| Formula | Space group | Case | Functional | Remark | Result | experimental value |
|---|---|---|---|---|---|---|
| ScAlO3 (100) [Pnma] deposited on Ba2OTe (001) [P4/nmm] | - | - | r2SCAN+rVV10 with HSE06 band edges | - | valence offset (film less substrate) -3.00 eV; conduction offset (film less substrate) 1.12 eV | - |
| Ag2PbHgBr6 | R3, #146 | - | r2SCAN+rVV10 | - | hole mass (in the ab plane) 1.4 m_e; hole mass (along c) 1.0 m_e | - |
| CuScF5 | C2/c, #15 | for T = 300 K | r2SCAN | - | frequency below which heat is carried in 100 nm grains (50%) 96 cm-1; frequency below which heat is carried in 100 nm grains (90%) 360 cm-1 | - |
| B2 RhGa | Pm-3m | - | r2SCAN | metallic, and in good metals electrons carry most of the heat | electronic thermal conductivity by Wiedemann Franz at 300 K 60 W/(m K); bulk over shear modulus 2.73; longitudinal sound speed 5.44 km/s; transverse sound speed 2.70 km/s; mean sound speed 3.03 km/s; Debye temperature 378 K; minimum lattice thermal conductivity 1.1 W/(m K) | - |
| ZnSi64 | P-43m | at 300 K | r2SCAN | - | cubic forces at classical thermal displacements percent of harmonic 15; four phonon percent of heat carrying phonons scattering 6 | - |
| MoP (molybdenum phosphide) | Cmcm, #63 | - | PET-MAD-S 1.6 (machine-learned potential) | without LO-TO splitting | highest zone-center phonon frequency 452 cm⁻¹ | MoP (P-6m2): highest zone-centre phonon = 409 cm⁻¹ (single crystal, Raman at room temperature) |
| half-Heusler niobium iron antimonide | - | - | r2SCAN | - | formation energy -0.26 eV per atom | - |
| InGaN2 | Pmc21 | Ga vacancy | r2SCAN with HSE06 band edges | - | zero phonon line (electron capture at charge +2) 0.91 eV; relaxation energy (electron capture at charge +2) 0.52 eV; mean phonon energy (electron capture at charge +2) 55 meV; lower bound on the Huang Rhys factor (electron capture at charge +2) 9.4; classical barrier to nonradiative capture (electron capture at charge +2) 0.07 eV | - |
| LaCuN3 | R-3m, #166 | keeping the LaCuO3 lattice | LAK | - | density of states within about 0.4 eV of the Fermi level 0.668 states/eV per atom | - |
| Ba3Sr3Sb4As2 | P-62m, #189 | - | r2SCAN+rVV10 | - | quadrupole coupling size (Sr) 10.9 MHz; highest NQR line (Sr) 1.70 MHz; field gradient Vzz (Sb) 48.7 ×10²¹ V/m²; field gradient's asymmetry (Sb) 0.00; quadrupole coupling size (Sb) 640 MHz; highest NQR line (Sb) 192 MHz | - |
| Sc3Ru2RhAl3 | P-62m, #189 | - | r2SCAN | - | electrons per atom (filled shells, Al 3p) 2.2; band centre from the Fermi level (filled shells, Al 3p) -3.27 eV | - |
| amorphous Al42Si32Ba26 oxide | - | - | r2SCAN+rVV10 | a learned potential made the glass | density 3.509 g/cm³; Young's modulus 66.459 GPa; mean coordination of the cations 5.048; mean bond length 2.171 Å; formation energy -3.198 eV/atom | - |
| CsUSe2 | R-3m, #166 | - | r2SCAN+rVV10 | - | absorption of a small sphere in water (400 to 700 nm) 2.5 μm²/μm³; absorption of a small sphere in water (700 to 1350 nm) 7.2 μm²/μm³ | - |
| LiTlPuCl6 | P-31c, #163 | - | r2SCAN+U | - | volume 30.6 Å³ per atom | - |
| ZrVO4 | I41/a | - | HSE06 | - | computed band gap 2.17 eV | - |
| Mg2AgAu2 | P4/mbm, #127 | - | r2SCAN | - | width of hyperbolic range 0.00 eV; mean interband ε2 from 800 to 2500 nm 42 | - |
| AlB2 (aluminum diboride) | P6/mmm, #191 | - | G0W0@r2SCAN | - | lifetime of electrons at 2 eV by G0W0 18.2 fs; inelastic mean free path of electrons at 2 eV by G0W0 24.6 nm; inelastic mean free path of electrons at 5 eV by G0W0 4.7 nm; lifetime of holes at 2 eV by G0W0 25.7 fs; inelastic mean free path of holes at 2 eV by G0W0 30.1 nm | - |
| monteponite (cadmium oxide) | - | Cd vacancy diffusion, ion charge: 2, path: the easiest | HSE06 on a learned potential's paths | - | migration barrier 1.08 eV | - |
| Pt2ZrS3Te3 | P3m1 | - | r2SCAN+rVV10 | - | density 7.423 g/cm³; mean distance to the nearest neighbour 2.592 Å; lattice constant a 3.793 Å; lattice constant c 17.24 Å; mean distance from the Pt site to its 6 nearest neighbours 2.553 Å | - |
| ScOF (scandium oxyfluoride) | Pnma, #62 | - | r2SCAN | - | distance to the next valence band 0.09 eV | - |
| Ni8GaB2 | C2/m, #12 | - | r2SCAN | - | elastic constant (C44) 66.6 GPa; elastic constant (C55) 83.4 GPa; elastic constant (C46) -20.6 GPa | - |
| Mg2Co | I4/mcm, #140 | - | r2SCAN | - | mean Bader charge (Mg) 1.35 e; mean Bader charge (Co) -2.71 e | - |
| Cr3Ga/CdSe (000-1) stack | - | - | r2SCAN | - | interface energy 1.37 J/m² | - |
| LaFe2Ge | R-3m, #166 | - | PBEsol | doubtful: it relaxed to a cell whose proportions differ from the given one's by over 8% | net magnetic moment 0.63 μB per atom | - |